DFT results

| Formula | Symmetry | Case | expt. | Theory | Remark | Result |
|---|---|---|---|---|---|---|
| Au2PdF8 | P21/c | T/K = 300 | - | r2SCAN | - | phonon frequency below which 50% of the heat is carried for a grain size of 100 nm 41 cm⁻¹; phonon frequency below which 90% of the heat is carried for a grain size of 100 nm 124 cm⁻¹ |
| C19H15NO3S | P-1 | - | - | r²SCAN+rVV10 shifted to the HSE06 gap | - | theoretical offset of the absorption onset above the band gap 0.07 eV; direct absorption onset at α = 10 μm⁻¹ 2.67 eV; direct optical absorption coefficient α at λ = 589 nm 0.00 per μm; theoretical maximum power conversion efficiency of a 0.5 μm thick solar cell from direct absorption 11.5 % |
| PbMoHf2 | P4/mmm | - | - | PBEsol | - | theoretical VBM–CBM gap 0.00 eV |
| Bi-IV | Cmce | -3% uniaxial deformation along [010], cell otherwise fixed | - | HSEsol | - | electronic DOS in a window of about ±0.2 eV centered on the Fermi energy 0.475 states/eV per atom; uniaxial stress (+ tensile, − compressive) -2.812 GPa |
| In5Ba5O12 (011) surface | P-1 | terminated by half a layer of In over BaO2, In and O | - | r2SCAN | - | specific surface energy 0.67 J/m² |
| paraelectric SbSI | - | - | volume 29.49 Å³/atom (diffraction) | optB88-vdW | - | volume 30.8 Å³/atom |
| In3PdMg | P21/c | - | - | r2SCAN | - | ωp 5.92 eV; root mean square (RMS) electron velocity on the Fermi surface 8.88 ×10⁵ m/s; ρ0λ product 13.3 ×10⁻¹⁶ Ω m²; lowest Drude plasma frequency 5.54 eV; largest intraband plasma frequency 6.24 eV; best-axis ρλ 12.0 ×10⁻¹⁶ Ω m² |
| rock-salt PbS | - | La incorporated on the Pb sublattice | - | DD-RSH-CAM | further charges may be stable | (+/0) donor level above the valence band 0.57 eV; (+/0) donor level below the conduction band 0.00 eV |
| GaTi2N | R3m | - | - | r2SCAN | - | spectral reflectance R(λ) at 450 nm 51 %; spectral reflectance R(λ) at 550 nm 49 %; spectral reflectance R(λ) at 633 nm 49 %; spectral reflectance R(λ) at 650 nm 49 % |
| ordered GaSb0.75As0.25 | P-43m | neutral Ga-site vacancy, in the gallium-rich limit | - | r²SCAN+rVV10 | - | E_f 2.11 eV |
| PdCuRbSe5 | P21/m | - | - | r2SCAN | - | volumetric mass density 5.20 g/cm^3; formation energy ΔEcp relative to the most competing phases -15 meV per atom; cohesive energy Ec 3.18 eV per atom |
| C6H13CdNO9 | P21 | - | - | r²SCAN+rVV10 | - | second-order elastic constant C46 -2.9 GPa |
| ordered inverse spinel TiZn2O4 | - | Li incorporated on the Zn sublattice, Wyckoff position 4a at (0, 0.24, 0), chemical potentials most favourable to the defect | - | r²SCAN with HSE06 band edges | further charges may be stable | midgap formation energy 0.08 eV |
| MgV4Ir5 | P4/mmm | - | - | r2SCAN | - | ωp 5.22 eV; root mean square (RMS) electron velocity on the Fermi surface 4.65 ×10⁵ m/s; ρ0λ product 9.17 ×10⁻¹⁶ Ω m²; lowest Drude plasma frequency 4.11 eV; largest intraband plasma frequency 5.69 eV; best-axis ρλ 7.70 ×10⁻¹⁶ Ω m² |
| ordered Ga1.5Al0.5O3 | P-1 | - | - | r2SCAN | - | hole Fröhlich mass 4.6 m0; Frohlich mass (electron) 0.31 m0 |
| Eu(CH3ON)2(HCO2)3 | C2 | - | - | HSE06 | - | theoretical VBM–CBM gap 3.16 eV |
| IrSrBa4 | C2/m | - | - | r2SCAN | - | mean Bader basin volume V_Bader of Ba 47.5 Å^3; mean Bader basin volume V_Bader of Sr 83.7 Å^3; mean Bader basin volume V_Bader of Ir 39.2 Å^3 |
| Al6PtTb2Si4 | R-3m | - | - | r2SCAN | - | modulus of elasticity in shear 54.6 GPa; modulus of elasticity 137 GPa; Poisson's ratio σ 0.25; volumetric mass density 5.16 g/cm^3; bulk modulus of elasticity 92.9 GPa; universal anisotropic index 0.24 |
| CuBi2S3 | P-1 | - | - | r²SCAN+rVV10 | - | hull distance 127 meV per atom; cohesive energy Ec 3.33 eV per atom; volumetric mass density 6.51 g/cm^3; formation enthalpy with spin-orbit coupling -0.180 eV per atom |
| ordered MgSiAs0.5P1.5 | C2 | holes | - | r²SCAN + SOC | - | maximum PF/τ at 300 K 28 ×10¹⁰ W/(m K² s); maximum PF/τ at 600 K 52 ×10¹⁰ W/(m K² s); maximum PF/τ at 900 K 62 ×10¹⁰ W/(m K² s) |
| Y2Ba9Si6O24 | R-3 | - | - | r2SCAN | - | static dielectric constant ε0 20.2 |
| ordered Zr0.5Ti0.5AgIn | P-4m2 | - | - | HSE06 | - | highest Γ-point phonon frequency of the simulation cell 210.8 cm⁻¹; mixing energy relative to ZrAgIn and TiAgIn in the F-43m structure 10.71 meV per atom |
| Bi3GaPd12 | P4/mmm | - | - | r2SCAN | - | mean Bader basin volume V_Bader of Pd 16.4 Å^3; mean Bader basin volume V_Bader of Ga 12.4 Å^3; mean Bader basin volume V_Bader of Bi 18.7 Å^3 |
| GaInMnO4 | Imma | - | - | r²SCAN+U | - | phonon contribution to the Helmholtz free energy (T = 50 K) 62 meV per atom; phonon contribution to the Helmholtz free energy (T = 100 K) 60 meV per atom; phonon contribution to the Helmholtz free energy (T = 200 K) 51 meV per atom; phonon contribution to the Helmholtz free energy (T = 298 K) 35 meV per atom; phonon contribution to the Helmholtz free energy (T = 600 K) -53 meV per atom; phonon contribution to the Helmholtz free energy (T = 1000 K) -226 meV per atom |